Simulation summary

* Mg$_{3}$NiO$_{4}$ in Pm$\bar{3}$m: r2SCAN Neel temperature 474 K, mean field temperature 653 K, Curie Weiss temperature -669 K, magnon bandwidth 192 meV, fastest magnon speed 71 km/s
* Ag$_{3}$ReCl$_{2}$F$_{6}$ in C2/m: r2SCAN Neel temperature 4.4 K, mean field temperature 6.5 K, Curie Weiss temperature -1.4 K, magnon bandwidth 2.0 meV, fastest magnon speed 0.82 km/s, slowest magnon speed 0.49 km/s
* distorted trirutile CrTa$_{2}$O$_{6}$: r2SCAN+U Neel temperature 30 K, mean field temperature 39 K, Curie Weiss temperature 12 K, magnon bandwidth 7.3 meV, fastest magnon speed 1.7 km/s, slowest magnon speed 1.2 km/s [measured: Néel temperature 10.3 K (by neutron diffraction, on a powder), Curie-Weiss temperature -30 K (from the magnetic susceptibility, on a powder)]
* GaCrS3 in C2/c: r2SCAN Neel temperature 66 K, mean field temperature 177 K, Curie Weiss temperature 141 K
* FeSb$_{2}$F$_{12}$ in P$\bar{1}$: r2SCAN+U+rVV10 Neel temperature 2.0 K, mean field temperature 4.8 K, Curie Weiss temperature -5.7 K, magnon bandwidth 0.68 meV, fastest magnon speed 0.50 km/s, slowest magnon speed 0.03 km/s
* Rb$_{2}$WI$_{2}$Cl$_{4}$ in I4/mmm: r2SCAN+U+rVV10 Neel temperature 21 K, mean field temperature 28 K, Curie Weiss temperature -28 K, magnon bandwidth 7.1 meV, fastest magnon speed 5.8 km/s, slowest magnon speed 4.0 km/s
* GdBiO3 in R-3: r2SCAN Neel temperature 5.6 K, mean field temperature 12 K, Curie Weiss temperature -11 K, magnon bandwidth 0.86 meV, fastest magnon speed 0.32 km/s, slowest magnon speed 0.08 km/s
* SrCa$_{2}$CoF$_{8}$ in P2/m: r2SCAN+U Neel temperature 1.8 K, mean field temperature 7.6 K, Curie Weiss temperature -7.7 K, magnon bandwidth 1.3 meV, fastest magnon speed 0.75 km/s